First-principles data

RuO2F2 (Cmce) / HSE06+D3 / average volume per atom: 13 A^3/atom
Hf$_{2}$TiAuN (No. 123) / DFT-r2SCAN / average volume per atom: 16 A^3/atom
Li3Sc2Se6U (C2/m) / DFT-r2SCAN / average volume per atom: 22 A^3/atom
Li$_{4}$Ta$_{3}$NbO$_{12}$ (No. 146) / DFT-r2SCAN / average volume per atom: 11 A^3/atom
ordered Mg$_{0.5}$Cd$_{0.5}$Te (No. 122) / r2SCAN+D3(BJ)-ATM / average volume per atom: 34 A^3/atom
RuAuF$_{6}$ (No. 148) / DFT-HSE06 (remark: not the ground state) / average volume per atom: 17 A^3/atom
orthorhombic palladium disulfide / revPBE (remark: it relaxed far from the starting structure) / average volume per atom: 35 A^3/atom; vs measured: volume 18.99 Å³/atom (diffraction)
Li$_{3}$Hg (No. 225) / DFT-r2SCAN / average volume per atom: 17 A^3/atom; vs measured: volume 17.65 Å³/atom (diffraction)
Mg$_{2}$CdZnO$_{4}$ (No. 115), +1% biaxial strain in the (001) plane / SCAN / average volume per atom: 13 A^3/atom
Al$_{2}$TaC$_{2}$ (No. 15) / DFT-HSE06 / average volume per atom: 12 A^3/atom
Au2Cu3 (I4/mmm), at 6 GPa / DFT-HSE06 / average volume per atom: 14 A^3/atom
InGa4Sb5 (R3m), -1.2% biaxial strain in the (0001) plane / DFT-PBEsol / average volume per atom: 29 A^3/atom
VPd$_{2}$Zn (No. 123) / vdW-DF-C09 / average volume per atom: 14 A^3/atom
Ca$_{2}$MgCu$_{4}$ (No. 140) / DFT-r2SCAN / average volume per atom: 20 A^3/atom
SnCl$_{4}$·8H$_{2}$O (No. 15) / r2SCAN+rVV10 / average volume per atom: 11 A^3/atom; vs measured: volume 11.94 Å³/atom (200 K, diffraction)
Cd$_{2}$HgSeTe$_{2}$ (No. 1) / DFT-HSE06 / average volume per atom: 33 A^3/atom
RbAgNb$_{4}$P$_{2}$S$_{20}$ (No. 1) / HSEsol / average volume per atom: 24 A^3/atom
LiTl$_{2}$VCl$_{6}$ (No. 12) / r2SCAN+U+rVV10 / average volume per atom: 24 A^3/atom
NaNbN$_{2}$ (No. 14) / DFT-r2SCAN / average volume per atom: 12 A^3/atom
Na$_{2}$NpTiS$_{4}$ (No. 10) / DFT-r2SCAN / average volume per atom: 21 A^3/atom
TiZnSb$_{2}$ (No. 122) / r2SCANh / average volume per atom: 30 A^3/atom
WRu$_{3}$ (No. 139) / DFT-r2SCAN / average volume per atom: 14 A^3/atom
LiTeBr$_{4}$ (No. 66), no spin / r2SCAN+rVV10 / average volume per atom: 29 A^3/atom
Ta$_{2}$S$_{8}$At (No. 97) / r2SCAN+rVV10 / average volume per atom: 24 A^3/atom